Calculated properties

La7Bi3N2 (lanthanum bismuth nitride) [No. 139]; r2SCAN+rVV10; resistivity times mean free path along worst axis 96.3 ×10⁻¹⁶ Ω m²
CaAuScTe3 (calcium gold scandium telluride) [No. 11]; r2SCAN+rVV10; energy above hull 40 meV/atom; cohesive energy 4.18 eV/atom; density 6.74 g/cm³; formation energy with spin-orbit coupling -1.208 eV/atom
MgFe4O5 [P-1]; r2SCAN+U; bulk modulus 164 GPa [experimental value: Mg0.2Fe0.8O (alloy, NaCl-type cubic, Fm-3m): bulk modulus = 148 GPa (300 K, hydrostatic static compression)]
La5In2Si (lanthanum indium silicide) [No. 55]; r²SCAN; shear modulus 22.2 GPa; Young's modulus 57.0 GPa; Poisson ratio 0.28; density 6.27 g/cm³; hydrostatic bulk modulus 41.5 GPa; universal anisotropy index 0.69
TcPO5 [No. 15]; r²SCAN; energy above hull 0.0 meV/atom; cohesive energy 5.36 eV/atom; density 3.46 g/cm³
NHXeSF11As [No. 2]; r2SCAN+rVV10; energy above hull 211 meV/atom; cohesive energy 3.03 eV/atom; density 3.65 g/cm³; formation energy with spin-orbit coupling -1.592 eV/atom
Ti-Nb-Sn compound Ti5Nb5Sn6 [No. 38]; r²SCAN; electrons per atom (filled shells, Ti 3d) 3.0; band centre from the Fermi level (filled shells, Ti 3d) -1.50 eV; electrons per atom (filled shells, Nb 4d) 4.3; band centre from the Fermi level (filled shells, Nb 4d) -1.90 eV; electrons per atom (filled shells, Sn 5s) 1.3; band centre from the Fermi level (filled shells, Sn 5s) -8.21 eV
Gd4Hf3O12 (gadolinium hafnium oxide) [No. 2]; r²SCAN; sizes of spin moments (with spin-orbit coupling, Gd) 6.81 μB
BiAg2SbSe4 [No. 74], Bi-on-Sb antisite defect, growth conditions giving the lowest defect formation energy; r2SCAN with HSE06 band edges (remark: Its formation energy is below zero at every Fermi level, so either the crystal takes up this defect in bulk, or a competing phase that would limit it isn't listed); formation energy with Fermi level at valence band top (charge 0) -0.13 eV
Eu2InNbO6 (europium indium niobium oxide) [No. 14]; r²SCAN; other spins edge below the valence band top 3.89 eV; other spins edge above the conduction band bottom 0.10 eV
monoclinic ZrO2 [P21/c], La on Zr's site next to Sr on Zr's site; HSE (remark: the host may rearrange around La_Zr–Sr_Zr(0); the host may rearrange around Sr_Zr(0)); binding energy (positive if they attract) (La_Zr(0) + Sr_Zr(0) → La_Zr–Sr_Zr(0)) 0.80 eV
Mg-Fe-Ir-Al compound MgFe2Ir4Al [No. 141], (110) slab; r²SCAN; surface energy 2.4 J/m2
Li2CeMnCl8 (lithium cerium manganese chloride) [No. 10]; r2SCAN+U+rVV10; energy above hull 42 meV/atom; density 2.87 g/cm³
Sc-Zn-Al compound ScZnAl [No. 71]; r²SCAN; site moments (Sc) 0.09 μB
AgSn2Sb [R-3m]; GGA-PBEsol; elastic Debye temperature 173.1 K
hexagonal La2O3 [P-3m1], Si on La's site next to Sr on La's site; PBE0 (remark: the host may rearrange around Si_La–Sr_La(+2)); transition level above valence band (+2/+1) 1.06 eV
Al2TiBr8 (aluminum titanium bromide) [No. 15]; r2SCAN+U+rVV10; shear modulus 6.9 GPa; Young's modulus 17.5 GPa; Poisson ratio 0.26; density 3.67 g/cm³; hydrostatic bulk modulus 11.4 GPa; universal anisotropy index 1.1
Au-In compound Au5In4 [No. 12]; r²SCAN; theoretical band gap 0.0 eV
La6As5S [No. 12]; r2SCAN+rVV10; band centre from the Fermi level (filled shells, As 4p) -2.26 eV; electrons per atom (filled shells, S 3p) 4.6; band centre from the Fermi level (filled shells, S 3p) -4.09 eV
ordered Cd0.25Zn0.75Se [No. 6]; r²SCAN; lowest optical phonon at the zone centre (negative if imaginary) 39.99 cm⁻¹; mean electronic relative permittivity 6.359; long-wavelength refractive index (mean over directions) 2.522
Ba3LaPu2O9 [P3m1]; r2SCAN+U; electrons per atom (filled shells, Ba 5p) 5.9; band centre from the valence band top (filled shells, Ba 5p) -12.57 eV; electrons per atom (filled shells, La 5d) 1.3; band centre from the valence band top (filled shells, La 5d) -3.10 eV; electrons per atom (filled shells, La 4f) 0.3; band centre from the valence band top (filled shells, La 4f) -2.12 eV
VMn6Si11O30 [No. 2]; r2SCAN+U; shear modulus 83 GPa; Young's modulus 209 GPa
Ti4GeC3 MAX phase; r²SCAN; rms displacement at 298 K (Ti, c) 0.052 Å; rms displacement at 298 K (Ti, perpendicular to c) 0.052 Å; rms displacement at 298 K (Ge, c) 0.054 Å; rms displacement at 298 K (Ge, perpendicular to c) 0.095 Å; rms displacement at 298 K (C, c) 0.061 Å; rms displacement at 298 K (C, perpendicular to c) 0.058 Å
celestine (SrSO4) [Pnma], interstitial O; DD-RSH-CAM; transition level above valence band (+2/+1) 1.80 eV; transition level below conduction band (+2/+1) 8.87 eV; transition level above valence band (+1/0) 3.11 eV; transition level below conduction band (+1/0) 7.57 eV; transition level above valence band (0/-2) 5.63 eV; transition level below conduction band (0/-2) 5.04 eV
GdCoSi3 (gadolinium cobalt silicide) [No. 42]; GGA-PBEsol; magnetic moment 1.4 μB/atom
Er2RhSi3 [Fddd], (112) surface; r2SCAN+rVV10; surface energy 1.6 J/m2
C15H12F2N4O [P-1]; r2SCAN+rVV10; volume 10 Å³/atom
Ba3SmInS6 [R-3c], at 600 K; r2SCAN+rVV10; lattice thermal conductivity 1.1 W/(m K); isotopically pure lattice thermal conductivity 1.1 W/(m K); lattice thermal conductivity in 100 nm grains 0.88 W/(m K); lattice thermal diffusivity 0.70 mm²/s; isochoric heat capacity 1.52 MJ/(m³ K); heat capacity weighted anharmonic linewidth percent of frequency 6.2
Lu2TiO5 (lutetium titanium oxide) [No. 63]; r²SCAN; formation energy -3.6 eV/atom
Co-Ni compound Co5Ni7 [No. 65]; r²SCAN; longitudinal speed of sound in a polycrystal 6.277 km/s; transverse speed of sound in a polycrystal 3.377 km/s; elastic Debye temperature 511.3 K
La5MnOs3O16 (lanthanum manganese osmium oxide) [No. 2]; r2SCAN+U; mean Bader basin volume (La) 17.8 Å³; mean Bader basin volume (Mn) 9.2 Å³; mean Bader basin volume (Os) 10.4 Å³; mean Bader basin volume (O) 12.3 Å³
La-Fe-Al compound LaFeAl5 [No. 123]; r²SCAN; absorption of a small sphere in water (400 to 700 nm) 13 μm²/μm³; absorption of a small sphere in water (700 to 1350 nm) 4.2 μm²/μm³